Calculated properties

[r2SCAN meta-GGA] cubic ZnRh2O4 (Fd-3m, No. 227): ρ_calc = 7.20 g/cm³, signed distance to the hull of all other phases (positive above) = -37 meV atom⁻¹, energy of cohesion = 4.53 eV atom⁻¹
[DFT (PBEsol)] B2 ZrRu (Pm-3m, No. 221), biaxially strained by +3% in the (001) plane: calculated band gap Eg = 0.00 eV
[r2SCAN meta-GGA] rhombohedral YOF (remark: without LO-TO splitting): maximum zone-center phonon frequency (no LO-TO splitting) = 484 cm^-1
[DFT-LDA] rock-salt NiH, compare: elements: calculated LDA band gap = 0.00 eV
[r2SCAN meta-GGA] monoclinic NiFe (C2, No. 5): total magnetic moment per atom = 1.75 μB per atom [experiment: Fe0.5Ni0.5 (alloy, Fm-3m): saturation moment per atom = 1.65 μB (magnetisation)]
[r²SCAN with independent particles and r²SCAN's gap] rhombohedral Ca2BN2Cl (R-3m, No. 166), gap: own, wavelength: 589, thickness: 500: high-frequency dielectric constant ε∞ in the independent-particle approximation = 3.59
[DFT (PBEsol)] trigonal SiC (P3m1, No. 156): atomic volume = 10.7 Å³ per atom [experiment: SiC (R3m): volume = 10.33 Å³/atom (diffraction)]
[DFT (PBE)] Al6PN5 (P31m): me* = 0.28 m_e